{"compound": "Mn11FeP12O48", "space_group": "#6", "method": "r2SCAN+U", "mh* along b [m_e]": 0.64, "hole eff. mass (3° from ab-plane normal) [m_e]": 6.0, "effective hole mass along a direction 3° from the a axis [m_e]": 16}
{"compound": "WCs2NIBr4", "space_group": "#107", "method": "HSE06", "volume per atom [Å^3/atom]": 38.9}
{"compound": "FeSrCs2Br6", "space_group": "#12", "method": "HSE06", "computed bandgap [eV]": 3.85}
{"compound": "AgMg3Sr4", "space_group": "#123", "system": "(110) surface plane, t_film = 8.6 Å", "method": "PET-OMAD-S (machine-learned potential)", "surface energy [J/m2]": 0.42}
{"compound": "RhPtCuS4", "space_group": "#74", "method": "r2SCAN + spin-orbit coupling", "valence-band spin-splitting energy [meV]": 0.00, "linear-in-k valence-band spin-splitting parameter [eV Å]": 0.00, "magnitude of the conduction-band spin splitting [meV]": 0.00, "conduction-band spin-splitting coefficient α [eV Å]": 0.00}
{"compound": "α-V2Zn2O7", "system": "sheared by +2.25% between the [010] and [100] axes", "method": "PBEsol", "wavenumber of the lowest-lying optical phonon at the Brillouin zone centre (negative if imaginary) [1/cm]": 72.47, "average ε∞": 4.478, "isotropically averaged refractive index n(λ → ∞)": 2.116}
{"compound": "In2S3", "space_group": "I41md", "system": "holes", "method": "HSE06 + spin-orbit coupling", "Seebeck coefficient at 300 K and a carrier concentration of 1e+18 cm⁻³ [μV/K]": 599, "Seebeck coefficient at 300 K and a carrier concentration of 1e+19 cm⁻³ [μV/K]": 403, "Seebeck coefficient at 300 K and a carrier concentration of 1e+20 cm⁻³ [μV/K]": 222, "Seebeck coefficient at 300 K and a carrier concentration of 1e+21 cm⁻³ [μV/K]": 80}
{"compound": "TiSr3Ge2O9", "space_group": "#164", "system": "at T = 600 K", "method": "r²SCAN", "50% quantile of the κL-weighted phonon frequency distribution [1/cm]": 105, "90% quantile of the κL-weighted phonon frequency distribution [1/cm]": 349}
{"compound": "L12 ZrRh3", "space_group": "Pm-3m", "method": "SCAN", "volume per atom [Å^3/atom]": 15.0, "experiment": "volume 14.68 Å³/atom (diffraction)"}
{"compound": "AuSiAs", "space_group": "#1", "method": "r²SCAN", "lattice parameter a [Å]": 4.812, "length of lattice vector b [Å]": 4.818, "c [Å]": 6.239}
{"compound": "Sr3CaRh", "space_group": "C2/m", "method": "r²SCAN", "C11 [GPa]": 39.4, "C12 [GPa]": 12.2, "C13 [GPa]": 11.3, "C22 [GPa]": 38.2, "C23 [GPa]": 11.6, "C33 [GPa]": 37.7}
{"compound": "Co8WTiTa2", "space_group": "#115", "method": "PBEsol", "remark": "doubtful: two programs disagree under PBEsol", "reflectance R at λ = 589 nm [%]": 62.53, "optical constant k at λ = 589 nm": 3.922, "optical constant k at λ = 193 nm": 2.521}
{"compound": "ZnReTi2", "space_group": "#123", "method": "r²SCAN", "real relative permittivity (n² − k²) at 633 nm": 11, "optical dielectric constant (imaginary part, 633 nm)": 20}
{"compound": "SnMoS4", "space_group": "#82", "method": "r²SCAN", "remark": "doubtful: the gap is so narrow that the bands may be inverted", "orientationally averaged effective hole mass (harmonic average) [m_e]": 0.293}
{"compound": "ordered Hf0.5Zr0.5O2", "space_group": "#7", "system": "Sc-on-Hf substitution complexed with an Y-on-Hf substitution, chemically ordered alloy", "method": "PBE0", "remark": "the host may rearrange around Sc_Hf–Y_Hf(+2); the host may rearrange around Sc_Hf–Y_Hf(+1)", "(+2/+1) CTL above the VBM [eV]": 0.81}
{"compound": "SnLiP", "space_group": "#186", "method": "HSE06", "computed minimum direct band gap [eV]": 1.83}
{"compound": "InAuNiPd", "space_group": "#47", "method": "HSE03", "wavenumber of the lowest-lying optical phonon at the Brillouin zone centre (negative if imaginary) [1/cm]": 89.66}
{"compound": "PrSF(001) (P4/nmm) with a MgF2(100) (P4_2/mnm) overlayer", "method": "r2SCAN+rVV10", "work of separation (WoS) [J/m2]": 0.498, "shortest interatomic distance across the interface [Å]": 2.38, "interface dipole Δ [eV]": -0.0417}
{"compound": "HfPtIn5", "space_group": "P4/mmm", "method": "HISS", "wavenumber of the lowest-lying optical phonon at the Brillouin zone centre (negative if imaginary) [1/cm]": 59.79}
{"compound": "Cd3ZnSe4", "space_group": "P-43m", "system": "Se on Zn's site", "method": "HSE06", "(+2/+1) CTL above the VBM [eV]": 0.23, "(+2/+1) CTL below the CBM [eV]": 1.47, "(+1/0) CTL above the VBM [eV]": 0.47, "(+1/0) CTL below the CBM [eV]": 1.23}
{"compound": "ZnNiIrBa", "space_group": "#160", "method": "r2SCAN+rVV10", "heat of formation [eV/atom]": -0.20}
{"compound": "rock-salt TbN", "method": "LAK", "polycrystalline shear modulus G [GPa]": 123, "polycrystalline elastic modulus E [GPa]": 295, "aggregate Poisson's ratio": 0.201, "c11 [GPa]": 322, "c12 [GPa]": 85.6, "c13 [GPa]": 85.6}
{"compound": "MgHg4S5", "space_group": "I-4m2", "method": "r2SCAN + spin-orbit coupling", "remark": "The undoped crystal's own electrons and holes change the coefficient by 10 μV/K or more up to 10¹⁹ per cm³ at 600 K and up to 10¹⁹ at 900 K, and the second set's often at heavier doping and lower temperature too. Those values, of which some even have their sign reversed, hang on the gap, and on giving electrons and holes the same relaxation time. r2SCAN usually makes a gap too narrow", "intrinsic Seebeck coefficient along the a axis at 300 K [μV/K]": -485, "intrinsic Seebeck coefficient along the a axis at 600 K [μV/K]": -234, "intrinsic Seebeck coefficient along the a axis at 900 K [μV/K]": -156, "Seebeck coefficient along c at zero doping and T = 300 K [μV/K]": -576, "Seebeck coefficient along c at zero doping and T = 600 K [μV/K]": -310, "Seebeck coefficient along c at zero doping and T = 900 K [μV/K]": -226}
{"compound": "C4Cl3CoO4Pb", "space_group": "#146", "method": "rev-vdW-DF2", "remark": "doubtful", "orientationally averaged effective hole mass (harmonic average) [m_e]": 6.200}